orthorhombic TiNiSi was studied in r2SCAN, where its enthalpy of formation equals -0.9 eV per atom.

Within PBEsol, ordered Ag₄Al₁.₅Ga₁.₅ (space group Pm) (Pm-ordered, unlike-pair fraction 58%) is found to have an enthalpy of formation of 0.0 eV per atom.

Ba3 S6 U1 V1 (space group R3̄c) was studied in r2SCAN+rVV10, where its enthalpy of formation equals -2.2 eV per atom.

Within MACE-MPA-0 (machine-learned potential), ordered EuS₀.₅Te₀.₅ (space group P4/mmm) is found to have an enthalpy of formation of -1.8 eV per atom.

Ag1 Te2 Tl1 (space group I4̄m2) was studied in vdW-DF-cx, where its enthalpy of formation equals 0.0 eV per atom. In the lab, it shows a formation enthalpy of -62.1 kJ/mol (298 K, EMF).

Within optB88-vdW, tetragonal CsPb₂Br₅ is found to have an enthalpy of formation of -1.2 eV per atom.

Cu1 Zr2 (space group I4/mcm) was studied in r2SCAN, where its enthalpy of formation equals -0.1 eV per atom. In the lab, Cu1 Zr2 (I4/mmm) shows a formation enthalpy of -33 kJ/mol, or -0.114 eV per atom (by calorimetry).

Within r2SCAN, Y2AsS (space group R-3m) is found to have an enthalpy of formation of -2.1 eV per atom.

Within PET-OMat-S+D3(BJ) (machine-learned potential), K2 Li2 Te4 Ti1 (space group C222) is found to have an enthalpy of formation of -0.9 eV per atom.

Within r2SCAN+rVV10, Rb3Ca2CuCl9 (space group C2/m) is found to have an enthalpy of formation of -2.2 eV per atom.

ordered Zn₀.₂₅Hg₀.₇₅Te (space group R3m) was studied in r2SCAN+D4, where its enthalpy of formation equals -0.3 eV per atom.

Within MACE-MPA-0 (machine-learned potential), Au1 Ta1 (space group P4/nmm) is found to have an enthalpy of formation of -0.1 eV per atom.

Within r2SCANh, P-phase sodium niobium oxide (space group Pbcm) is found to have an enthalpy of formation of -2.8 eV per atom. In experiments on it, the formation enthalpy is -1287 kJ/mol (orthorhombic, 298 K).

Within r2SCAN, As3 Sc10 Sn3 (space group P6̄2m) is found to have an enthalpy of formation of -0.9 eV per atom.

Ba3V2O7 (space group I4/mmm) was studied in r2SCAN+U, where its enthalpy of formation equals -2.9 eV per atom.

Mn1 Ni5 (space group Cmmm) was studied in PET-OMat-S (machine-learned potential), where its enthalpy of formation equals -0.1 eV per atom.

TiRh4Ga3 (space group P4/mmm) was studied in r2SCAN, where its enthalpy of formation equals -0.8 eV per atom.

Within r2SCAN, Al2 Co1 Pt6 (space group Fmmm) is found to have an enthalpy of formation of -0.7 eV per atom.

Rb1 Sc1 Te2 (space group R3̄m) was studied in LDA (remark: doubtful: it includes the strain energy of another functional's geometry), where its enthalpy of formation equals -1.2 eV per atom.

Within r2SCAN, ordered Ga₀.₅Al₀.₅N (space group Pna2₁) is found to have an enthalpy of formation of -1.1 eV per atom.

Within r2SCAN+SOC, Ag1 Ga2 Li1 S4 (space group I4̄) is found to have an enthalpy of formation of -0.9 eV per atom.

C₁₆H₁₂I₂ (space group R3̄m) was studied in r2SCAN+rVV10, where its enthalpy of formation equals 0.4 eV per atom.

Cl6 Mg1 V2 (space group C2/m) was studied in LDA (remark: not the ground state; doubtful: it includes the strain energy of another functional's geometry), where its enthalpy of formation equals -1.5 eV per atom.

Ba2 In2 O6 Sr1 (space group C2/m) was studied in HSE06, where its enthalpy of formation equals -2.2 eV per atom.

Within r2SCAN, Ga1 Li4 O6 Rh1 (space group C2) is found to have an enthalpy of formation of -1.8 eV per atom.

Hf2Pd9Sb (space group P4/mmm) was studied in r2SCAN, where its enthalpy of formation equals -0.7 eV per atom.

Within PBEsol, Au3 Sc2 Y1 (space group P4/mmm) is found to have an enthalpy of formation of -0.8 eV per atom.

Within TM, Ag1 Au1 Sc1 (space group P4/mmm) is found to have an enthalpy of formation of -0.5 eV per atom.

La2 Pd1 Se3 (space group Pnma) was studied in r2SCAN+rVV10, where its enthalpy of formation equals -1.9 eV per atom.

Within r2SCAN+U, Co5 Na3 O10 (space group Cm) is found to have an enthalpy of formation of -1.4 eV per atom.

Within r2SCAN, F6 Pd1 Se1 (space group R3̄) is found to have an enthalpy of formation of -1.5 eV per atom.

Within r2SCAN, Hg1 Li2 Sn1 Te4 (space group I4̄2m) is found to have an enthalpy of formation of -0.6 eV per atom.